Values from experiment

According to lab measurements, YIrSi (Pnma, 12 atoms per cell, Guinier powder X-ray diffraction) has a unit cell volume of 212 Å³.
According to lab measurements, RbNiF3 (6H, P63/mmc, Z = 6, single crystal, X-ray diffraction) has a unit cell volume of 423 Å³.
According to lab measurements, Bi2Se3 (tetradymite-type, R-3m, hexagonal axes, Z = 3) has a unit cell volume of 424 Å³.
In the laboratory, Nb3Pt (W3O type (cP8), Pm-3n, Z = 2, polycrystal, X-ray diffraction) shows a unit cell volume of 137 Å³.
In the laboratory, TbNiBi (F-43m, 12 atoms per cell, polycrystal, powder X-ray diffraction) shows a unit cell volume of 264 Å³.
In the laboratory, SiNi2 (P63/mmc, 6 atoms per cell, diffraction) shows a unit cell volume of 63 Å³.
According to lab measurements, MgAl2O4 (spinel, Fd-3m, 56 atoms per cell, synthetic) has a unit cell volume of 532 Å³.
In the laboratory, RbS (Fm-3m, 8 atoms per cell, diffraction) shows a unit cell volume of 333 Å³.